Compound & Symmetry & System & experiment & Method & Remark & Result \\
\hline
copper nickel tin sulfide & C2, No. 5 & - & - & r²SCAN & - & Cu 3d projected DOS at the Fermi level (states/eV per Cu atom) 0.066; Ni 3d projected DOS at the Fermi level (states/eV per Ni atom) 0.36; Sn 5s projected DOS at the Fermi level (states/eV per Sn atom) 0.005; Sn 5p projected DOS at the Fermi level (states/eV per Sn atom) 0.029; S 3p projected DOS at the Fermi level (states/eV per S atom) 0.064 \\
Ba2SrV2O8 & R-3m & - & - & HSE06+BSE & - & binding energy of the first direct exciton 1.990 eV; first bright exciton energy EX 3.766 eV; refractive index at λ = 589 nm from the Bethe–Salpeter equation 1.985 \\
Fr3(B12H12)At & R-3m, No. 166 & - & - & r²SCAN & - & valence-band separation Ev1 − Ev2 0.00 eV \\
PbInPuBr6 & P-31c, No. 163 & - & - & r²SCAN+U & - & E above hull 12 meV atom⁻¹; calculated density 4.92 g/cc \\
Sc4SiSeS2 & P2/m, No. 10 & - & - & r²SCAN & - & nearest-neighbour Sc–S distance 2.61 Å; nearest-neighbour Sc–Si distance 2.63 Å; nearest-neighbour Sc–Se distance 2.72 Å \\
SrTiSiO5 & C2/c & Si vacancy, in the growth that favours it most & - & r²SCAN with HSE06 band edges & - & defect formation energy with EF halfway between the VBM and CBM 4.14 eV \\
cobalt monoboride & I41/amd, No. 141 & (001)-plane biaxial strain: +0.5% & unstrained CoB (Pnma): volume = 7.86 Å³/atom (diffraction) & MACE-MPA-0 (machine-learned potential) & - & average volume per atom 7.9 Å³ per atom \\
InAuCuBi & P3m1, No. 156 & (11-20)-oriented surface, t_film = 8.7 Å & - & HSE06 & - & E_vac − EF 4.38 eV \\
FeAuO3 & C2/m, No. 12 & - & - & r²SCAN+U & - & energy separation to the next valence band of the same spin 0.36 eV \\
GaAl2N3 & Cm, No. 8 & N monovacancy (V_N), lattice site 2a (0.85 0 0.82), growth environment most favourable for its incorporation & - & r²SCAN with HSE06 band edges & further charges may be stable & formation energy in the +3 charge state with the Fermi level at the valence band maximum -1.64 eV; formation energy in the +2 charge state with the Fermi level at the valence band maximum -1.01 eV; formation energy in the +1 charge state with the Fermi level at the valence band maximum -0.38 eV; formation energy in the 0 charge state with the Fermi level at the valence band maximum 3.18 eV; formation energy in the -1 charge state with the Fermi level at the valence band maximum 7.11 eV; formation energy in the -2 charge state with the Fermi level at the valence band maximum 12.16 eV \\
Pd4SnTe & Cmcm, No. 63 & - & - & r²SCAN & - & optical dielectric constant (real part, 633 nm) -6.4; ε2 at 633 nm 16 \\
Ba5Hf2N6 & P-1, No. 2 & - & - & r²SCAN & - & stiffness coefficient c24 -6.7 GPa; stiffness coefficient c25 -4.0 GPa; stiffness coefficient c26 -5.0 GPa; stiffness coefficient c34 -2.0 GPa; stiffness coefficient c35 -0.8 GPa; stiffness coefficient c36 4.9 GPa \\
CsRbScAgF6 & R3 & - & - & r²SCAN & - & bulk modulus B0 51 GPa \\
Sn2Ge5C & Cmm2, No. 35 & (100)-plane biaxial strain: +1.6% & - & PET-OMat-S (machine-learned potential) & - & frequency of the lowest Γ-point optical mode (negative values denote imaginary frequencies) 58.82 cm-1 \\
wolframite-type MgWO4 & P2/c & - & a = 4.689, b = 5.675, c = 4.928 Å (wolframite, powder x-ray diffraction, on the paper's own axes) & HSE06 & - & unit-cell edge length a 4.691 Å; lattice constant b 5.686 Å; cell length c 4.918 Å; unit-cell angle β 90.69 deg \\
BaGa2As & Cm & - & - & r²SCAN+rVV10 & - & density of states at the Fermi level 0.071 per eV per atom \\